First-principles data

With r²SCAN, we obtain for Mn2FeSn [P4/mmm] a net spin moment of 2.50 μB/atom. When Mn2FeSn (alloy, P63/mmc) is measured, the saturation moment per atom is 1.045 μB (5 K, neutron powder diffraction).